Within DFT-r2SCAN, BaScOsO6 in P312 is found to have an interband ε2 (3 eV) of 7.6 and an interband ε2 (5 eV) of 1.3.

Within strained cells' levels (r2SCAN, without spin-orbit coupling), cubic Lu3Au3Bi2Sb2 in No. 199 (temperature: 600, bands: hse06, carriers: holes, doping: 19) is found to have a holes' deformation potential of 0.8 eV.

AgZnAsO4 in I-4 was studied in DFT-r2SCAN, where its mean on site force constant (Ag) equals 47 N/m, its mean on site force constant (Zn) equals 186 N/m, its mean on site force constant (As) equals 764 N/m and its mean on site force constant (O) equals 258 N/m.

rhombohedral ordered Si0.2Ge0.8 in No. 166 was studied in r2SCAN+rVV10, where its computed smallest direct gap equals 0.552 eV. As measured, Si0.2Ge0.8 (hexagonal (lonsdaleite, 2H) random alloy, P63/mmc) has a band gap of 0.57 eV (nanostructure, 4 K, photoluminescence).

Within DFT (LDA), Heusler TiNi2Ga is found to have a computed band gap of 0.00 eV.

Sr2Rh4SbAs3 in P-4m2 was studied in DFT-r2SCAN, where its field gradient Vzz (Sr) equals 1.36 ×10²¹ V/m², its field gradient's asymmetry (Sr) equals 0.77, its quadrupole coupling size (Sr) equals 10.1 MHz, its highest NQR line (Sr) equals 1.59 MHz, its field gradient Vzz (Sb) equals -21.8 ×10²¹ V/m² and its field gradient's asymmetry (Sb) equals 0.00.

Within GW (G₀W₀@HSE06), orthorhombic Rb2CuAuC4 in No. 47 (pressurized to 1.5 GPa) is found to have a computed band gap of 3.48 eV.

Within DFT-r2SCAN, orthorhombic indium monosulfide in No. 58 (at a temperature of 600 K) is found to have a median speed (heat carriers along the worst direction) of 1.4 km/s and a median lifetime (heat carriers along the worst direction) of 21 ps.

Within DD-r2SCANH, orthorhombic Na2SiS3 in No. 36 (using the Ag2SiS3 cell parameters) is found to have a computed smallest direct gap of 5.302 eV.

Within r2SCAN+rVV10, trigonal BaMgCdCl6 in No. 163 is found to have an energy above hull of 41 meV/atom, a cohesive energy of 3.66 eV/atom and a density of 3.21 g/cm³.

Within r2SCAN with spin–orbit coupling, argyrodite-type Cu7PS6 in No. 198 is found to have a r2SCAN gap with the coupling of 1.05 eV.

KSmF4 in Pnma was studied in DFT-r2SCAN, where its isochoric specific heat at 298 K equals 0.501 J/(g K).